Computed values

RhCo4Al5 [P4/mmm, no. 123], (101) facet, 11.2 Å thick | HSE06 | calculated Eg 0.00 eV
MnCo2Pb [Fm-3m, no. 225] | PBEsol+SOC | magnetization M 1.28 μB/atom
Tl2Ba3SrCu2HgO10 [I4mm] | r2SCAN+U | Cu–O nearest-neighbor distance 1.93 Å | Hg–O nearest-neighbor distance 1.97 Å | Tl–O nearest-neighbor distance 1.99 Å | Sr–O nearest-neighbor distance 2.56 Å | Ba–O nearest-neighbor distance 2.70 Å
Fe2Be [I4/mcm, no. 140] | r2SCAN+DMFT at 600 K with a fixed double counting, paramagnetic | band gap of the paramagnetic state from DMFT 0.0 eV | largest single-axis instantaneous local moment from dynamical mean-field theory 2.04 μ_B | maximum persistent local moment μ_loc (one Cartesian component, paramagnetic DMFT) 1.11 μ_B
LaAl3 [Pm-3m, no. 221] | WC | calculated Eg 0.00 eV
Zr2TaNb6Pb [P4/mmm, no. 123] | isotropic Eliashberg theory in r2SCAN | superconducting transition temperature from isotropic Eliashberg theory 10.5 K
Ti6PdSn [Pm-3, no. 200] | r²SCAN | N(EF) with SOC 0.99 per eV per atom
CeRh4B4 [P4_2/nmc, no. 137] | r²SCAN | formation energy -0.60 eV/atom
ScRh3B [Pm-3m] | r²SCAN | room-temperature resistivity 28.0 μΩ cm
CdPtGeO5 [C2/c], Ho on Cd's site | DD-RSH-CAM (remark: further charges may be stable; 4f levels left out) | charge-state transition level (1+/0) referenced to the VBM 2.46 eV | charge-state transition level (1+/0) under the CBM 0.95 eV
Mg4ZnCdS6 [C2, no. 5] | HSE06 | formation energy -1.23 eV/atom
BaCaAuZn [Amm2] | r²SCAN | bare Drude plasma energy 3.49 eV | lowest principal unscreened plasma frequency 2.51 eV | energy of the lowest plasmon mode 7.77 eV | localized surface plasmon resonance quality factor −ε1/ε2 at 633 nm 0.67 | αs (opaque sample) 37 % | T_vis of a 10 nm film 43 %
Ti6C2N [P42/mnm] | r²SCAN | room-temperature resistivity 28.0 μΩ cm
RbMgScCl6 [P-31c] | r2SCAN+rVV10 | electric field gradient Vzz at Rb -2.86 ×10²¹ V/m² | EFG asymmetry parameter η at the Rb site 0.00 | unsigned quadrupole coupling constant (QCC) of Rb 9.24 MHz | max. NQR freq. (Rb) 4.62 MHz | electric field gradient Vzz at Mg -0.03 ×10²¹ V/m² | EFG asymmetry parameter η at the Mg site 0.00
CrFeAs [P-62m, no. 189] | r2SCAN+DMFT at 600 K with a fixed double counting, paramagnetic | band gap of the paramagnetic state from DMFT 0.0 eV | largest single-axis instantaneous local moment from dynamical mean-field theory 3.87 μ_B | maximum persistent local moment μ_loc (one Cartesian component, paramagnetic DMFT) 3.66 μ_B [expt.: band gap = 0 eV (metallic, no gap)]
Ba2RhAs [Amm2] | HSE06 | calculated Eg 0.00 eV
Li6Ti2O7 [P-1, no. 2] | r2SCAN shifted to the HSE06 gap | n(0) 1.94 | optical permittivity ε_opt 3.76 | n at 589 nm 1.99 | birefringence in the long-wavelength limit 0.054 | optical birefringence at 589 nm 0.057 | Abbe number 29
Ba3Al(BO3)3 [R-3], O vacancy, site 18f at 0.04 0.14 0.38 | DD-RSH-CAM | charge-state transition level (2+/0) referenced to the VBM 5.51 eV | charge-state transition level (2+/0) under the CBM 2.76 eV | charge-state transition level (0/1−) referenced to the VBM 7.15 eV | charge-state transition level (0/1−) under the CBM 1.11 eV | charge-state transition level (1−/2−) referenced to the VBM 7.59 eV | charge-state transition level (1−/2−) under the CBM 0.67 eV
Zn2CoTeO6 [C2/c, no. 15] | r2SCAN+U | square root of the per-axis mean-square displacement (MSD) of Zn at 0 K 0.041 Å | square root of the per-axis mean-square displacement (MSD) of Co at 0 K 0.041 Å | square root of the per-axis mean-square displacement (MSD) of Te at 0 K 0.028 Å | square root of the per-axis mean-square displacement (MSD) of O at 0 K 0.054 Å
Ba2NpO2(PO4)2 [C2/m] | HSE06 | largest absolute integrated magnetization in any Np atomic sphere 0.80 μ_B
perovskite CaHfS3, Hf vacancy | HSE06 | charge-state transition level (4+/2+) referenced to the VBM 0.32 eV | charge-state transition level (4+/2+) under the CBM 2.02 eV | charge-state transition level (2+/0) referenced to the VBM 0.57 eV | charge-state transition level (2+/0) under the CBM 1.77 eV | charge-state transition level (0/4−) referenced to the VBM 1.23 eV | charge-state transition level (0/4−) under the CBM 1.11 eV
CuZnAlWN4 [I-4] | HSE06 | calculated Eg 2.29 eV
ordered Cs0.75K0.25Cl [Cmmm, no. 65] | r2SCAN+rVV10 | electron effective mass me* along the c direction 0.43 m_e | b-axis electron effective mass 0.44 m_e | electron effective mass along a 0.44 m_e
a-Ta2O5 deposited on InGaP2 | r²SCAN (remark: a learned potential made the glass; this method failed its lab check) | insulator mass density ρ 6.855 g cm⁻³ | gate dielectric optical permittivity ε_opt 3.909
Ti2WZn [P4/mmm, no. 123] | r²SCAN | electric field gradient Vzz at Zn -2.97 ×10²¹ V/m² | EFG asymmetry parameter η at the Zn site 0.00 | unsigned quadrupole coupling constant (QCC) of Zn 8.75 MHz | max. NQR freq. (Zn) 2.63 MHz
MnNiN [P2_12_12, no. 18], 2:2 superlattice | SevenNet-0 (machine-learned potential) | GH 36.40 GPa | E_VRH 101.5 GPa | VRH Poisson's ratio 0.394 | longitudinal wave speed cL in a polycrystal 5.361 km/s | transverse sound velocity vt of the polycrystalline aggregate 2.243 km/s | elastic-constant Debye temperature TD 353.4 K
Bi2GeS4 [R-3m], S vacancy, site 6c at 0 0 0.13 | DD-RSH-CAM (remark: further charges may be stable; By its imaginary polar vibration the perfect crystal would distort at 0 K, and these numbers are for the undistorted form) | charge-state transition level (2+/1+) referenced to the VBM 1.07 eV | charge-state transition level (2+/1+) under the CBM 0.00 eV | charge-state transition level (1+/0) referenced to the VBM 1.07 eV | charge-state transition level (1+/0) under the CBM 0.00 eV
Bi4(P2Se6)3 [P-1, no. 2], substitutional Sb impurity at the Se site, Wyckoff site 2i, x = 0.39, y = 0.83, z = 0.93 | r2SCAN+rVV10 with HSE06 band edges (remark: further charges may be stable) | zero-phonon line for electron capture in charge state 0 1.31 eV | Franck–Condon shift for electron capture at charge 0 0.34 eV | average phonon energy for electron capture in charge state 0 17 meV | HR factor S, lower limit (e⁻ capture, charge state 0) 19.9 | classical barrier for nonradiative electron capture in the 0 charge state 0.69 eV | vertical emission energy for radiative electron capture by the 0 state 0.97 eV
TaMnFeSn [F-43m, no. 216] | HISS | softest optical mode frequency at q = 0 (negative if unstable) 171.5 1/cm
Sc4In3 [R-3, no. 148] | r²SCAN | stiffness coefficient c11 134 GPa | stiffness coefficient c12 48.4 GPa | stiffness coefficient c13 34.5 GPa | stiffness coefficient c33 135 GPa | stiffness coefficient c44 27.3 GPa | stiffness coefficient c14 -10.6 GPa
Al (111)/CaPdF6 (01-12) interface | r2SCAN+rVV10 | shortest interatomic distance across the interface 1.67 Å | interface dipole -2.87 eV
Ce2SiO4Se [Pbcm, no. 57] | r2SCAN+U | 300 K effective density of valence-band states NV 4e+20 cm^-3 | valence-band separation Ev1 − Ev2 within the VBM spin channel 0.00 eV | absolute energy difference between the majority- and minority-spin VBMs 0.34 eV